Li3BO3 [P21/c], Co on Li's site, site 4e at 0.01 0.23 0.48, in the growth that favours it most by r²SCAN with HSE06 band edges -> defect formation energy of the -3 charge state for EF at the valence band edge 21.62 eV
ordered In0.6Ga0.4P0.8As0.2 [I-4m2], at 1.5 GPa by DFT-HSE06 -> lattice constant a 4.038 Å, c lattice constant 28.82 Å, crystal density 4.824 g/cc, average nearest-neighbour interatomic distance 2.451 Å, shortest center-to-vertex distance in the As coordination polyhedron 2.578 Å, distance from As to its farthest first-shell neighbor 2.578 Å
WNF [P21/c] by r²SCAN+rVV10 -> calculated electronic band gap 0.69 eV
CdAlGeAs3 [P2221] by r²SCAN+rVV10 -> calculated Eg (direct) 0.63 eV
a-Ti-Bi-Te-O (cation ratio Ti:Bi:Te = 62:17:21) by r²SCAN+rVV10 (remark: a learned potential made the glass; this method failed its lab check; its conductivities tend to be low) -> AF thermal conductivity at 100 K 0.370 W/m-K, AF thermal conductivity at 150 K 0.525 W/m-K, AF thermal conductivity at 200 K 0.639 W/m-K, AF thermal conductivity at 250 K 0.722 W/m-K, AF thermal conductivity at 400 K 0.858 W/m-K, AF thermal conductivity at 500 K 0.902 W/m-K
stannite Ag2ZnSiS4 by DFT-r2SCAN -> lowest optical phonon frequency at Γ (imaginary shown as negative) 47.33 cm-1, average electronic part of the relative permittivity 5.887, orientationally averaged refractive index in the long-wavelength limit 2.426
Tl2Ra2Ca3Cu4O12 [I4/mmm] by r²SCAN+U -> NN Cu–O separation 1.93 Å, NN Tl–O separation 1.98 Å, NN Ca–O separation 2.47 Å, NN Ra–O separation 2.80 Å
ordered InTe0.5S2.5 [P1] by r²SCAN and r²SCAN+rVV10 (remark: signs depend on the cell's orientation) -> Pockels tensor component r13 5.90 pm/V, Pockels tensor component r31 5.40 pm/V, Pockels tensor component r53 5.34 pm/V, Pockels tensor component r33 -3.02 pm/V, Pockels tensor component r11 2.36 pm/V, Pockels tensor component r23 2.28 pm/V
MgHgCd2Se4 [I-42m] by r²SCAN+rVV10 and r²SCAN (remark: signs depend on the cell's orientation) -> e14 coefficient 0.25 C/m², e36 coefficient 0.24 C/m²
C13H10ClNO [P-1] by r²SCAN+rVV10 shifted to the HSE06 gap -> static refractive index n(0) 1.85, electronic dielectric constant 3.44, refractive index at 589 nm 1.92, long-wavelength birefringence 0.472, birefringence at 589 nm 0.554, Abbe no. 17
amorphous Sn31Zn30Mg24Ga15 oxide by r²SCAN+rVV10 (remark: a learned potential made the glass) -> harmonic cV at 500 K 0.563 J/(g K), harmonic cV at 600 K 0.581 J/(g K)
Ca4SmO(BO3)3 [Cm] by DFT-r2SCAN -> elastic modulus c44 27.2 GPa, elastic modulus c55 44.4 GPa, elastic modulus c66 46.1 GPa, elastic modulus c15 2.0 GPa, elastic modulus c25 0.0 GPa, elastic modulus c35 4.9 GPa
interface of Al0.625Ga0.375As0.5P0.375Sb0.125 with ZnS0.3125Se0.5625Te0.125, strained to GaAs (110) by HSE06+SOC -> valence band offset ΔEv (positive if lower in ZnS0.3125Se0.5625Te0.125) 0.559 eV, calculated Eg(Al0.625Ga0.375As0.5P0.375Sb0.125) 1.767 eV, calculated Eg(ZnS0.3125Se0.5625Te0.125) 2.113 eV
Ti3Cu4 [I4/mmm], -0.8% uniaxial strain along [001] by DFT-r2SCAN -> volume per atom 13.7 Å^3/atom [measured: unstrained Ti3Cu4 (I4/mmm): volume = 13.86 Å³/atom (diffraction)]
La3YO [Pm-3m] by r²SCAN+rVV10 -> R(450 nm) 63 %, R(550 nm) 69 %, R(633 nm) 72 %, R(650 nm) 71 %
melilite-type Sr2CoGe2O7 by DFT-HSE06 -> average altermagnetic splitting ⟨ΔE⟩ from HSE06 0.000 eV
BaIr [P63/mmc], (11-20) surface, 5.3 Å film by WC (remark: doubtful) -> D(E) averaged from about 0.2 eV below to about 0.2 eV above EF 0.411 states/eV per atom
ordered Cs0.5K0.5LiSe [P4mm] by r²SCAN+rVV10 shifted to the HSE06 gap -> static refractive index n(0) 2.01, electronic dielectric constant 4.05, refractive index at 589 nm 2.10, long-wavelength birefringence 0.022, birefringence at 589 nm 0.029, Abbe no. 15
BaPd2SnAs [P4/nmm] by DFT-r2SCAN -> hyperbolic spectral bandwidth Δ(ħω) 0.00 eV, average interband contribution to Im(ε) in the 800–2500 nm range 26
RbTl2CrCl6 [P21/c] by DFT-HSE06 -> largest unsigned sphere-projected magnetic moment among chromium sites 2.77 μ_B
amorphous indium-germanium-tellurium-sulfur (18 at.% In, 31 at.% Ge, 10 at.% Te and 41 at.% S) by r²SCAN with HSE06's shift (remark: a learned potential made the glass) -> refractive index at 1550 nm 3.698
Y6Au2Zn [Immm] by DFT-r2SCAN -> unscreened plasma frequency 1.72 eV, √⟨v_F²⟩ 1.87 ×10⁵ m/s, ρ·λ 33.5 ×10⁻¹⁶ Ω m², lowest free-carrier plasma energy 1.41 eV, largest principal plasma frequency 1.94 eV, electrical resistivity times electron mean free path (ρ·λ) for transport along the best axis 26.5 ×10⁻¹⁶ Ω m²
TiRhIrZn (111) surface [F-43m], a half-occupied layer of Rh termination above Ti and, on the other side, a half-occupied layer of Rh termination above Zn by DFT-r2SCAN -> average surface energy 2.71 J/m^2, isotropic part of the mean tensile surface stress 1.7 N/m
C9H10ClNO3S [P-1] by r²SCAN+rVV10 -> E above hull 267 meV per atom, E_coh 4.71 eV/atom, crystal density 1.63 g/cc
CaCu3Ir4O12 [Im-3] by DFT-r2SCAN -> elastic modulus c11 383 GPa, elastic modulus c12 172 GPa, elastic modulus c44 63.1 GPa
SnCdSe2 [P-4m2] by PET-OMat-S (machine-learned potential) -> lowest optical phonon frequency at Γ (imaginary shown as negative) -42.54 cm-1
Cu2CdGeSe3S [Cm], V(Se), site 2a at 0.63 0 0.21, in the growth that favours it most by r²SCAN with HSE06 band edges (remark: further charges may be stable) -> E_form (EF at midgap) 1.62 eV
Na3AsS4 [P-421c] by DFT-r2SCAN -> E above hull 0.0 meV per atom, E_coh 3.17 eV/atom, crystal density 2.56 g/cc
rocksalt CdTe [Fm-3m], +1.5% biaxial strain in the (111) plane by optB88-vdW -> D(E) averaged from about 0.2 eV below to about 0.2 eV above EF 0.505 states/eV per atom, mean carrier speed at the Fermi energy 5.456 10⁵ m/s
Zr2Cr3Ir [Cmcm] by DFT-r2SCAN -> calculated Eg (with SOC) 0.00 eV
Sc6CoRu [I4/mmm] by DFT-r2SCAN -> elastic modulus c11 122 GPa, elastic modulus c12 64.2 GPa, elastic modulus c13 52.6 GPa, elastic modulus c33 92.5 GPa, elastic modulus c44 45.4 GPa, elastic modulus c66 55.1 GPa
Zn2Hf2SO5 [P1] by DFT-PBEsol -> G_VRH 61.24 GPa, isotropic Young's modulus in the Voigt–Reuss–Hill (VRH) scheme 163.9 GPa, highest phonon frequency at q = 0 for the cell used in the calculation 715.1 cm-1, formation energy referenced to the R3c phases of ZnHfO3 and ZnHfS3 27.31 meV per atom, Hill-averaged Poisson ratio 0.338, aggregate compressional wave velocity VP 5.670 km s⁻¹